Simulation summary

hybrid DFT (HSE06) predicts that As2Ba3Be3H3P in No. 146 has a calculated Eg of 2.10 eV.
hybrid DFT (HSE06) gives Si on B's site in Sr6YAl(BO3)6 in R-3 a (+1/−1) level relative to the valence band maximum of 4.78 eV and a (+1/−1) level's depth below the conduction band minimum of 2.04 eV.
hybrid DFT (HSE06) predicts that H6N3OP in No. 14 has a calculated Eg of 6.53 eV.
RPA+ on HSE06's orbitals predicts that F migration by the vacancy mechanism in Ga2O3 (β-phase, on O's site, paired with a vacancy of O, charge +1) (remark: this method missed its lab check) has an Em along [0 1 0] of 3.58 eV.
DFT (r2SCAN) gives EuKNaNbO5 in No. 129 a calculated direct gap Eg^dir of 0.90 eV.
r2SCAN+rVV10 gives Fm-3m Al(111) on Fm-3m Mg2Ge(110), fit 4 (remark: this method failed a lab check: work of separation) a work of separation per unit area of 1.20 J m⁻².
r2SCAN+rVV10 predicts that C9H8ClCoN3O3 in No. 9 has a Co 3d orbital occupancy per atom of 7.2, an occupied Co 3d band center relative to the valence band maximum of -1.92 eV, a C 2p orbital occupancy per atom of 2.4, an occupied C 2p band center relative to the valence band maximum of -5.86 eV, an O 2p orbital occupancy per atom of 4.8 and an occupied O 2p band center relative to the valence band maximum of -4.96 eV.
DFT (r2SCAN) gives Cu2La2O7Sr in No. 107 a ρ of 6.77 g/cm^3, a formation energy with respect to competing phases of 5 meV/atom and an E_coh of 5.51 eV/atom.
hybrid DFT (HSE06) gives AuCuSn in No. 129 a DOS near EF (about ±0.2 eV) of 0.305 states/eV per atom.
HSE06+D3 gives diindium pentatelluride (In2Te5) in No. 9 a mean atomic volume of 32.7 Å^3/atom. Measurements on In2Te5 (C2/c) find a volume of 35.19 Å³/atom (diffraction).
r2SCAN + SOC predicts that chalcopyrite As2BeSn (remark: The undoped crystal's own electrons and holes change the coefficient by 10 μV/K or more up to 10¹⁸ per cm³ at 900 K, and the second set's often at heavier doping and lower temperature too. Those values hang on the gap, and on giving electrons and holes the same relaxation time. r2SCAN usually makes a gap too narrow. HSE06 gives these bands a gap of 1.22 eV) has a 600 K thermoelectric power (TEP) without doping of -41 uV/K and a 900 K thermoelectric power (TEP) without doping of -27 uV/K.
r2SCAN+rVV10 shifted to the HSE06 gap predicts that As4K2Mg3Si in No. 21 has a refractive index for 589 nm light polarised parallel to the a-axis of 3.15, a real part of the refractive index for E ∥ b at 589 nm of 3.12 and a refractive index at 589 nm for light polarized along c of 3.13.